Computed values

## cubic RbBr(100)/cubic CaO(100) interface
r²SCAN+rVV10 results
ideal work of separation: 0.255 J m-2
shortest distance across the interface: 3.25 angstrom
interface dipole Δ: -0.597 eV

## YMg3Ir [#11]
r2SCAN meta-GGA results
CIE 1976 lightness: 81
CIE a*: 1
CIELAB yellow-blue coordinate b*: 3
CIELAB chroma: 4

## scandium monotelluride [#194], calculated at 300 K
r2SCAN meta-GGA results
cubic anharmonic force as a percentage of the harmonic force at classical thermal displacements: 21
percentage share of four-phonon interactions in the scattering of heat-conducting phonons: 8
percentage of lattice thermal conductivity from wave-like tunnelling: 5

## Al6GaP4As3 [#160]
DFT (PBEsol) results
directionally averaged hole effective mass (harmonic mean): 0.285 mₑ

## GaAlNAs [P-4m2]
optB88-vdW results
DOS within ~0.2 eV of EF: 0.125 states/eV per atom

## Fr2RbNbF6 [#225]
r2SCAN meta-GGA results
electron density-of-states effective mass: 8.2 mₑ
effective density of states at the conduction band edge at 300 K: 5.9e+20 cm^-3
splitting between the lowest CB and the next like-spin CB: 0.42 eV
valence-band density-of-states effective mass: 38 mₑ
Nv at 300 K: 5.8e+21 cm^-3
valence-band separation Ev1 − Ev2 within the VBM spin channel: 0.00 eV

## tetragonal W2B(101)/rhombohedral Sb2Te3(0001) interface
r²SCAN+rVV10 results
shortest distance across the interface: 2.20 angstrom
interface dipole Δ: -0.08 eV

## AgPt7 [#166], at a pressure of 5 GPa
EAM (force field) results
average volume per atom: 14.9 Å³/atom

## Cu2ZnSiTe2Se2 [#5]
r²SCAN with spin–orbit coupling results
remark: The undoped crystal's own electrons and holes change the coefficient by 10 μV/K or more up to 10¹⁸ per cm³ at 600 K and up to 10¹⁹ at 900 K, and the second set's often at heavier doping and lower temperature too. Those values, of which some even have their sign reversed, hang on the gap, and on giving electrons and holes the same relaxation time. r2SCAN usually makes a gap too narrow. HSE06 gives these bands a gap of 1.24 eV
undoped electrical conductivity over relaxation time at 600 K: 0.0079 ×10¹⁸ per Ω m s
undoped electrical conductivity over relaxation time at 900 K: 0.13 ×10¹⁸ per Ω m s

## BaPtP [P-6m2]
r2SCAN meta-GGA results
width of the hyperbolic frequency range: 0.76 eV
interband ε2 averaged over 800–2500 nm: 11

## FeV2TeS5 [#8]
r2SCAN meta-GGA results
remark: doubtful
electron spin polarization in an energy window around EF: -27.93 %

## Ta4RhSi [#97]
HSE06 hybrid DFT results
K0: 237 GPa

## Ta2Nb [#139]
r2SCAN meta-GGA results
resistivity × MFP, worst axis: 5.82 ×10⁻¹⁶ Ω m²

## RuO2(110)–monolayer HfS2 interface
r²SCAN+rVV10 results
unrelaxed interfacial cleavage energy: 0.329 J m-2
vertical distance between the monolayer and the surface: 2.43 angstrom
contact work function: 5.50 eV
ΔE_vac on adding the sheet: 0.0236 eV

## InSn2 [I4/mmm]
HSE06 hybrid DFT results
remark: doubtful: it relaxed to a cell whose proportions differ from the given one's by over 8%
c44: 18.79 GPa

## BaRhIn [#14]
r2SCAN meta-GGA results
single-crystal elastic constant C11: 51.2 GPa
single-crystal elastic constant C12: 22.7 GPa
single-crystal elastic constant C13: 18.4 GPa
single-crystal elastic constant C22: 46.9 GPa
single-crystal elastic constant C23: 32.6 GPa
single-crystal elastic constant C33: 53.8 GPa

## C11H19NO6 [#2]
HSE06 hybrid DFT results
calculated E_gap: 6.46 eV

## P-1 HfZrO4(001) [baddeleyite (001)] on Pbca HfO2(001), fit 3
r²SCAN+rVV10 results
ideal work of separation: 3.58 J m-2
shortest distance across the interface: 2.08 angstrom
interface dipole Δ: -0.598 eV

## Be2Si5N8 [P21/m]
r2SCAN meta-GGA results
crystallographic density Dx: 3.26 g/cm3
E_hull (compound itself excluded from the hull): 80 meV atom⁻¹
E_coh: 5.88 eV/atom

## V8Mn [#139]
r2SCAN meta-GGA results
V 3d electron count per atom (filled states): 4.0
mean energy of the filled vanadium 3d states measured from the Fermi level: -1.43 eV
Mn 3d electron count per atom (filled states): 5.9
mean energy of the filled manganese 3d states measured from the Fermi level: -1.84 eV

## Li2TeS3 [#14]
r2SCAN meta-GGA results
mean longitudinal optical phonon energy: 36 meV

## GdInF6 [#225]
r2SCAN meta-GGA results
calculated smallest valence-to-conduction band separation at the same k-point: 6.37 eV

## Zn(0001)–monolayer GeSe interface
r²SCAN+rVV10 results
unrelaxed interfacial cleavage energy: 0.587 J m-2
vertical distance between the monolayer and the surface: 3.00 angstrom
contact work function: 4.25 eV
ΔE_vac on adding the sheet: -0.0967 eV

## BaLaAgSe3 [Cmcm], holes
r²SCAN with spin–orbit coupling results
Seebeck coefficient S at T = 600 K and doping concentration 1e+18 cm⁻³: 617 uV/K
Seebeck coefficient S at T = 600 K and doping concentration 1e+19 cm⁻³: 420 uV/K
Seebeck coefficient S at T = 600 K and doping concentration 1e+20 cm⁻³: 232 uV/K
Seebeck coefficient S at T = 600 K and doping concentration 1e+21 cm⁻³: 90 uV/K

## NaLi3O4 [P-1], P-1 order with 44% unlike pairs
HSE06+BSE results
remark: doubtful: the cells may differ in a second way, such as a distortion that only some of them made, so their differences needn't come from the stated change
binding energy of the first direct exciton: 3.273 eV

## amorphous Si29Te39S32
r²SCAN+rVV10 results
remark: a learned potential made the glass
dens.: 3.466 g/cm3
E: 14.145 GPa
mean coordination number ⟨r⟩: 2.597
average nearest-neighbor bond length: 2.364 angstrom
E_form: -0.287 eV/atom

## La5IrSn2 [#55]
r2SCAN meta-GGA results
imaginary part of the interband dielectric function at 0.5 eV: 51
imaginary part of the interband dielectric function at 0.75 eV: 29
imaginary part of the interband dielectric function at 1 eV: 29
imaginary part of the interband dielectric function at 1.25 eV: 23
imaginary part of the interband dielectric function at 1.5 eV: 19
imaginary part of the interband dielectric function at 2 eV: 15

## cubic Ta3Al2C(110)/rhombohedral RbDyS2(0001) interface
r²SCAN+rVV10 results
remark: this method failed a lab check: work of separation
ideal work of separation: 0.389 J m-2

## BeZnAsI [#9]
r²SCAN+rVV10 results
K0: 45 GPa

## B1 common salt(210), outermost layer NaCl, subsurface NaCl, from the bulk band edges
HSE06 hybrid DFT results
conduction band minimum below the vacuum level: 1.06 eV
experiment: NaCl (Fm-3m): surface electron affinity = 0.8 eV (published photoelectric threshold minus luminescence-excitation gap)

## CeGdO2S [#156]
r2SCAN meta-GGA results
Ce 5d electron count per atom (filled states): 1.3
barycentre of the filled part of the Ce 5d band referenced to the valence band edge Ev: -5.04 eV
Ce 4f electron count per atom (filled states): 1.2
barycentre of the filled part of the Ce 4f band referenced to the valence band edge Ev: -0.59 eV
Gd 5d electron count per atom (filled states): 1.3
barycentre of the filled part of the Gd 5d band referenced to the valence band edge Ev: -4.92 eV

## Fe3PtSb8 [P2/m]
r2SCAN meta-GGA results
shortest Fe–Sb bond length: 2.53 angstrom
shortest Pt–Sb bond length: 2.68 angstrom